HfTa4C2N2 (C2/m) | SG4 | calculated electronic band gap 0.00 eV
GaCuSeTe (R3m) | rVV10 | calculated electronic band gap 0.00 eV; vs measured: GaCuSeTe (I-42d): band gap 1.4 eV (film, optical transmittance and reflectance)
platinum palladium silicide Pt₂PdSi (Cmcm) | HSE | calculated electronic band gap 0.00 eV
C₁₈H₃₂N₈O₂ (P-1) | r2SCAN+rVV10 | calculated electronic band gap 2.69 eV
SnHgAg₂TeS₃ (Cm) | GW (G0W0@HSE06) | calculated electronic band gap 0.92 eV
Mg2InNbO6 (R3) | HSE | calculated electronic band gap 4.97 eV
strontium lead neptunium oxide SrPb₂NpO₆ (R3) | HSE | calculated electronic band gap 3.43 eV
ruthenium aluminum boride Ru₂AlB₂ (Cmmm) | PBEsol+SOC | calculated electronic band gap 0.00 eV
phenakite-type BeLi₂F₄ | r²SCAN | calculated electronic band gap 8.60 eV
barium palladium iridium oxide Ba₂PdIrO₆ (C2/m) | r²SCAN | calculated electronic band gap 0.30 eV
C₁₀H₆Cl₂N₂S₂ (P-1), external pressure of 3 GPa | HSE06+D3 | calculated electronic band gap 3.12 eV
Mn-Co-Al compound Mn₂CoAl (F-43m), [110]–[001] shear strain: +1.5% | r2SCAN+rVV10 | calculated electronic band gap 0.00 eV
gold chromium telluride AuCrTe₂ (R3m) | HSE | calculated electronic band gap 0.00 eV
Ti-Ir-Rh-Ga compound TiIrRhGa (I-4m2) | SOGGA | calculated electronic band gap 0.00 eV
lithium erbium yttrium telluride Li₃ErY₂Te₆ (C2/m) | HSE (remark: 4f levels left out) | calculated electronic band gap 1.59 eV
SrNbVO6 (P21/c) | r²SCAN | calculated electronic band gap 2.84 eV
Ga₃B₃As₄Bi₂ (P3m1) | r²SCAN | calculated electronic band gap 0.00 eV
sodium indium gallium sulfide Na₂InGaS₄ (I-4), in the unit cell of Na₂InGaSe₄ | HSE | calculated electronic band gap 2.94 eV
magnesium zinc oxide Mg₃ZnO₄ (Imm2), (100) surface plane, film thickness 8.7 Å | HSE | calculated electronic band gap 3.90 eV
Zn₂Pb₃S₂Te₃ (Imm2) | HISS | calculated electronic band gap 0.60 eV
Ca₃Fe₃As₄O₁₆ (P2₁/c) | r2SCAN+U | calculated electronic band gap 2.45 eV
Th₂NAsO (P3m1) | r2SCAN+rVV10 | calculated electronic band gap 1.15 eV
iridium sulfide IrS₄ (P2₁/c) | HSE | calculated electronic band gap 0.00 eV
C₁₅H₁₇NO₂S (P-1) | r2SCAN+rVV10 | calculated electronic band gap 3.71 eV
(100) B19 RhMo surface, film thickness 11.0 Å | HSE | calculated electronic band gap 0.00 eV; vs measured: bulk RhMo (phase not stated): band gap 0 eV (a metal, no gap)
H₂Xe (I4/mmm) | HSE | calculated electronic band gap 8.40 eV
C₄Cl₄S₃ (P-1), external pressure of 2 GPa | r2SCAN+rVV10 | calculated electronic band gap 1.97 eV
Pb₂TlBrCl₄ (C2/m) | HSE | calculated electronic band gap 3.69 eV
Ga₄HgAs₄S (R3m) | G0W0 with spin-orbit coupling | calculated electronic band gap 1.08 eV
Ba4HfO6 (R-3c) | HSE | calculated electronic band gap 4.51 eV
rhombohedral perovskite AlLaO₃, [0001]–[11-20] shear strain: +3% | GGA-PBEsol | calculated electronic band gap 3.49 eV; vs measured: unstrained AlLaO3 (rhombohedral perovskite, R-3c): band gap 5.5 eV (single crystal, 300 K, VUV optical absorption)
lithium scandium zirconium sulfide Li₃Sc₃ZrS₈ (R-3m) | HSE | calculated electronic band gap 2.22 eV